First-principles data

When amorphous Sb29S38Se33 is calculated with r2SCAN+rVV10, the harmonic heat capacity (500 K) is 0.331 J/(g K) and the harmonic heat capacity (600 K) is 0.334 J/(g K).
When CeRh3 [Pm-3m] is calculated with DFT (r2SCAN), the plasma energy is 5.5 eV, the root mean square Fermi speed is 0.49 ×10⁶ m/s, the states of both spins at Fermi level is 0.78 per eV per atom, the electron phonon coupling lambda is 0.32, the transport electron phonon coupling is 0.35 and the phonon energy below which half of the transport coupling lies is 15 meV.
We ran DFT (r2SCAN) on Zr2Ag3 [P4/nmm] (+2% biaxial strain in the (100) plane, other dimensions held) and found that its lowest optical phonon at the zone centre (negative if imaginary) is 50.28 cm⁻¹.
We ran r2SCAN+rVV10 shifted to the HSE06 gap on PaNaKTe3 [P21/m] and found that its computed onset above band gap is 0.19 eV, its onset of direct absorption at 10 per μm is 3.31 eV, its direct absorption at 589 nm is 0.74 per μm and its efficiency of an ideal solar cell 0.5 μm thick by direct absorption is 14.6 %.
We ran r2SCAN + spin-orbit coupling on electrons in La2SiO4(CO3) [P-1] (remark: The electrons are so heavy that they may hop rather than move in bands, which the calculation assumes) and found that its Seebeck coefficient at 600 K (doping 1e+18 per cm³) is -804 μV/K, its Seebeck coefficient at 600 K (doping 1e+19 per cm³) is -605 μV/K, its Seebeck coefficient at 600 K (doping 1e+20 per cm³) is -407 μV/K and its Seebeck coefficient at 600 K (doping 1e+21 per cm³) is -209 μV/K.
We ran hybrid DFT (HSE06) on MnSiO3 [C2/c] and found that its computed least direct gap is 4.40 eV.
When LiCa2CeTe4 [P2/m] is calculated with r2SCAN+rVV10, the sizes of spin moments (with spin-orbit coupling, Ce) is 1.00 μB.
When Zn4MgTe3Se2 [P1] is calculated with DFT-PBEsol, the energy of formation is -0.6 eV per atom.
We ran DFT (r2SCAN) on Nb2HfC2 [R-3m] and found that its density is 9.59 g/cm³, its energy above competing phases is 8 meV/atom and its states at Fermi level is 0.22 per eV per atom.
When RhYLa2 [Cmcm] is calculated with DFT (r2SCAN), the magnetisation is 0.046 T and the spin polarisation at Fermi level is -10 %.
We ran hybrid DFT (HSE06) on TcHICl6 [P1] and found that its computed band gap is 2.5 eV.
When non-crystalline Co55P25Zr15B5 is calculated with DFT (r2SCAN) (remark: a learned potential made the glass), the density is 7.33 g/cm³.
When Cu3Au-type Pt3Cr is calculated with DFT (r2SCAN) (remark: the magnetic order is undecided), the largest atomic moment is 3.14 μB, the magnetisation is 0.00 T, the size of the spin polarisation at Fermi level is 0.00 % and the lead of parallel spins over the best other order is -3 meV per magnetic atom. In the lab, it shows an ordered moment of 2.88 μB (for Cr, polarized neutron diffraction) and a saturation moment per atom of 0.63 μB (spontaneous magnetization).
When electrons in AgTaF6 [R-3] is calculated with r2SCAN + spin-orbit coupling (remark: The electrons are so heavy that they may hop rather than move in bands, which the calculation assumes), the Seebeck coefficient at 900 K (doping 1e+18 per cm³) is -848 μV/K, the Seebeck coefficient at 900 K (doping 1e+19 per cm³) is -649 μV/K, the Seebeck coefficient at 900 K (doping 1e+20 per cm³) is -451 μV/K and the Seebeck coefficient at 900 K (doping 1e+21 per cm³) is -251 μV/K.
When UCdBa2S5 [Cmc21] is calculated with r2SCAN+rVV10 shifted to the HSE06 gap, the refractive index at 589 nm (along a) is 2.67, the refractive index at 589 nm (along b) is 2.40 and the refractive index at 589 nm (along c) is 2.35.
When F on Se's site in BaLaAuTeSe2 [Cmcm] is calculated with r2SCAN+rVV10 with HSE06 band edges, the zero phonon line (electron capture at charge 0) is 1.01 eV, the relaxation energy (electron capture at charge 0) is 0.76 eV, the mean phonon energy (electron capture at charge 0) is 13 meV, the lower bound on the Huang Rhys factor (electron capture at charge 0) is 58.8 and the classical barrier to nonradiative capture (electron capture at charge 0) is 0.02 eV.